Simulation summary

| Compound | Space group | System | Method | Remark | ΔH_f [eV/atom] | experimental value |
|---|---|---|---|---|---|---|
| AcSbS3 | P21/c | - | r2SCAN+rVV10 | - | -1.46 | - |
| Ge₄Ni₆SiSn | P6/mmm, hexagonal | - | rVV10 | doubtful: it includes the strain energy of another functional's geometry | -0.10 | - |
| lithium nickel dioxide | C2/m, monoclinic | - | r2SCAN+U | - | -1.50 | LiNiO2 (R-3m): formation enthalpy -593.2 kJ/mol (powder, 298 K, high-temperature oxide melt drop solution calorimetry) |
| AmNaNb₄O₁₂ | I4/mmm, tetragonal | - | r2SCAN meta-GGA | - | -2.90 | - |
| antiperovskite Ca₃GeN | - | no spin | r2SCAN meta-GGA | - | -0.86 | - |
| AlCs₆Sb₃ | P2₁/m, monoclinic | - | r2SCAN+rVV10 | doubtful: it includes the strain energy of another functional's geometry | -0.64 | - |
| Al₂Cu₂Ga | Pmmn, orthorhombic | - | r2SCAN meta-GGA | - | -0.16 | - |
| KScI4 | C2/c | - | r2SCAN+rVV10 | - | -1.46 | - |